{"formula": "tetragonal NaCdPS4(100) slab", "sg": "I-4", "case": "d_slab = 12.8 Å", "xc": "DFT-LDA", "remark": "doubtful: it includes the strain energy of another functional's geometry", "surface energy [J/m²]": 0.27}
{"formula": "tetragonal lutetium orthoarsenate (LuAsO4)", "sg": "P4/nbm", "xc": "DFT (PBEsol)", "lowest optical phonon at the zone centre (negative if imaginary) [cm⁻¹]": 108.7}
{"formula": "monoclinic Fr2CrH4F10", "sg": "P21/c", "xc": "r2SCAN+U", "magnetisation [T]": 0.090}
{"formula": "orthorhombic YNiSn", "sg": "Pnma", "xc": "DFT (r2SCAN)", "shear modulus [GPa]": 47.8, "Young's modulus [GPa]": 123, "Poisson ratio": 0.29, "density [g/cm³]": 7.28, "hydrostatic bulk modulus [GPa]": 96.5, "universal anisotropy index": 0.39}
{"formula": "tetragonal SrPtZnGa2", "sg": "I-4m2", "xc": "DFT (r2SCAN)", "states at Fermi level with spin-orbit coupling [per eV per atom]": 0.46}
{"formula": "cubic NiPdAuSn", "sg": "F-43m", "case": "tin-119 Mössbauer spectra", "xc": "DFT (r2SCAN)", "isomer shift against CaSnO3 or SnO2 (Sn) [mm/s]": 1.49, "quadrupole splitting (Sn) [mm/s]": 0.00}
{"formula": "Al3Sn", "sg": "Pm-3m", "xc": "DFT (r2SCAN)", "resistivity at 300 K [μΩ cm]": 6.8}
{"formula": "cubic Cu2ZnO4", "sg": "Fd-3m", "xc": "DFT (r2SCAN)", "mean electron mass [electron masses]": 0.58}
{"formula": "triclinic C9H6O2", "sg": "P-1", "xc": "r2SCAN+rVV10", "electron density of states mass [m_e]": 4.5, "effective density of conduction states at 300 K [per cm³]": 2.4e+20, "distance to the next conduction band [eV]": 0.03, "hole mass [m_e]": 3.7, "hole density of states mass [m_e]": 4.2, "effective density of valence states at 300 K [per cm³]": 2.1e+20}
{"formula": "monoclinic CuCdAlS3", "sg": "Cm", "case": "at 300 kelvin", "xc": "DFT (r2SCAN)", "frequency below which heat is carried (50%) [cm-1]": 32, "frequency below which heat is carried (90%) [cm-1]": 114}
{"formula": "Fe2P-type Pd2Si(11−21) with a CuAu(101) overlayer", "xc": "r2SCAN+rVV10", "work of separation [J/m²]": 2.71, "work of adhesion (at most twice the metal's surface energy) [J/m²]": 2.71, "contact angle [degrees]": 22, "spacing [Å]": 1.91}
{"formula": "hexagonal RbSc(SeO3)2", "sg": "P63mc", "xc": "DFT (r2SCAN)", "volume [Å³ per atom]": 16.8, "measured": "volume 16.57 Å³/atom (298 K, diffraction)"}
{"formula": "rhombohedral tungsten(VI) chloride (WCl6)", "sg": "R-3", "case": "pressure: 4 GPa", "xc": "rev-vdW-DF2", "calculated band gap [eV]": 1.29}
{"formula": "rhombohedral YMg2Au2Zn2", "sg": "R-3m", "xc": "DFT (r2SCAN)", "absorption of a small sphere in water (400 to 700 nm) [μm²/μm³]": 30, "absorption of a small sphere in water (700 to 1350 nm) [μm²/μm³]": 3.5}
{"formula": "tetragonal Y4TaN5", "sg": "I4", "xc": "DFT (r2SCAN)", "interband ε2 (0.5 eV)": 43, "interband ε2 (0.75 eV)": 13, "interband ε2 (1 eV)": 5.1, "interband ε2 (1.25 eV)": 3.1, "interband ε2 (1.5 eV)": 2.3, "interband ε2 (2 eV)": 1.2}
{"formula": "monoclinic BiRuTe", "sg": "P21/c", "case": "temperature: 600, bands: hse06, carriers: holes, doping: 19", "xc": "r2SCAN's bands fitted to HSE06's (with spin-orbit coupling)", "band gap of the bands used, in HSE06 with spin-orbit coupling [eV]": 0.72}
{"formula": "tetragonal BaMgAsBr", "sg": "P4/nmm", "xc": "vdW-DF2", "elastic constant C13 [GPa]": 18.97, "elastic constant C33 [GPa]": 41.48, "elastic constant C44 [GPa]": 9.64, "Poisson's ratio (Hill average)": 0.313, "longitudinal speed of sound in a polycrystal [km/s]": 3.333, "transverse speed of sound in a polycrystal [km/s]": 1.740}
{"formula": "delta-Pd2Al3", "case": "indium incorporated on the palladium sublattice, substituted fraction x = 1/18", "xc": "MS0", "density of states within about 0.4 eV of the Fermi level [states/eV per atom]": 0.218}
{"formula": "CaGd2O4", "sg": "Fd-3m", "xc": "DFT (r2SCAN)", "Neel temperature [K]": 0.39, "mean field temperature [K]": 8.1, "Curie Weiss temperature [K]": -24, "magnon bandwidth [meV]": 1.2}
{"formula": "tetragonal NiPt3", "sg": "I4/mmm", "xc": "DFT (r2SCAN)", "states at the Fermi level [per eV per atom]": 1.24}
{"formula": "tetragonal TiFe2In", "sg": "P4/mmm", "xc": "MS0", "remark": "doubtful", "volume [Å³ per atom]": 15.0}
{"formula": "MgS", "sg": "P42/mnm", "xc": "hybrid DFT (HSE06)", "density [g/cm³]": 1.976, "mean distance to the nearest neighbour [Å]": 2.432, "lattice constant a [Å]": 6.832, "lattice constant c [Å]": 4.059, "mean distance from the S site to its 4 nearest neighbours [Å]": 2.451, "measured": "MgS (cubic, Fm-3m): density 2.68 g/cm³ (298 K)"}
{"formula": "tetragonal Mg3PtAu2", "sg": "P4/mmm", "xc": "DFT (r2SCAN)", "electron phonon coupling lambda": 0.33, "three lowest branches share of lambda [%]": 42, "superconducting temperature [K]": 0.00, "superconducting temperature anisotropic [K]": 0.00, "Sommerfeld coefficient with phonon enhancement [mJ/(K² mol of formula units)]": 5.3, "states of both spins at Fermi level [per eV per atom]": 0.28}
{"formula": "lanthanum zirconium oxide pyrochlore", "case": "lanthanum monovacancy", "xc": "hybrid DFT (HSE06)", "transition level above valence band (+3/+2) [eV]": 0.50, "transition level below conduction band (+3/+2) [eV]": 5.10}